{"compound": "hexagonal KUO2(CO3)", "space_group": "P63/mmc", "method": "hybrid DFT (HSE06)", "maximum absolute site-projected moment within U spheres [Bohr magnetons]": 0.73}
{"compound": "monoclinic Mn2Sb3O6Cl", "space_group": "P2/c", "method": "hybrid DFT (HSE06)", "maximum absolute site-projected moment within Mn spheres [Bohr magnetons]": 4.11}
{"compound": "Cu3ZnF7", "space_group": "R3m", "method": "hybrid DFT (HSE06)", "maximum absolute site-projected moment within Cu spheres [Bohr magnetons]": 0.58}
{"compound": "LiCr(PO4)(OH)", "space_group": "P-1", "method": "hybrid DFT (HSE06)", "maximum absolute site-projected moment within Cr spheres [Bohr magnetons]": 2.48}
{"compound": "monoclinic RhH2F6", "space_group": "C2/c", "method": "hybrid DFT (HSE06)", "maximum absolute site-projected moment within Rh spheres [Bohr magnetons]": 0.54, "maximum absolute site-projected moment within F spheres [Bohr magnetons]": 0.12}
{"compound": "Tl3SrNi2F9", "space_group": "P-3m1", "method": "hybrid DFT (HSE06)", "maximum absolute site-projected moment within Ni spheres [Bohr magnetons]": 1.75}
{"compound": "rhombohedral ZnF3", "space_group": "R-3c", "method": "hybrid DFT (HSE06)", "maximum absolute site-projected moment within Zn spheres [Bohr magnetons]": 0.28, "maximum absolute site-projected moment within F spheres [Bohr magnetons]": 0.25}
{"compound": "molysite (FeCl3)", "experiment": "ordered moment 4.3 μB (for Fe, 4.2 K, neutron diffraction)", "method": "hybrid DFT (HSE06)", "maximum absolute site-projected moment within Fe spheres [Bohr magnetons]": 4.11, "maximum absolute site-projected moment within Cl spheres [Bohr magnetons]": 0.21}
{"compound": "orthorhombic Cs2PtAs", "space_group": "Amm2", "method": "hybrid DFT (HSE06)", "maximum absolute site-projected moment within Pt spheres [Bohr magnetons]": 0.24, "maximum absolute site-projected moment within As spheres [Bohr magnetons]": 0.16}
{"compound": "monoclinic PdPaI6", "space_group": "C2/m", "method": "hybrid DFT (HSE06)", "maximum absolute site-projected moment within Pd spheres [Bohr magnetons]": 0.55}
{"compound": "C10H16CaCuO10", "space_group": "P-1", "method": "hybrid DFT (HSE06)", "maximum absolute site-projected moment within Cu spheres [Bohr magnetons]": 0.74}
{"compound": "Ba2TaWO6", "space_group": "Fm-3m", "method": "hybrid DFT (HSE06)", "maximum absolute site-projected moment within W spheres [Bohr magnetons]": 1.31}
{"compound": "monoclinic Nb3O5", "space_group": "Cc", "method": "hybrid DFT (HSE06)", "maximum absolute site-projected moment within Nb spheres [Bohr magnetons]": 0.29}
{"compound": "α-Mn2V2O7", "experiment": "ordered moment 5.19 μB (alpha, triclinic, single crystal, for Mn, 4 K, single-crystal neutron diffraction refinement)", "method": "hybrid DFT (HSE06)", "maximum absolute site-projected moment within Mn spheres [Bohr magnetons]": 4.21, "maximum absolute site-projected moment within V spheres [Bohr magnetons]": 0.17}
{"compound": "Ba2LaCu4O8", "space_group": "Cmmm", "method": "hybrid DFT (HSE06)", "maximum absolute site-projected moment within Cu spheres [Bohr magnetons]": 0.69}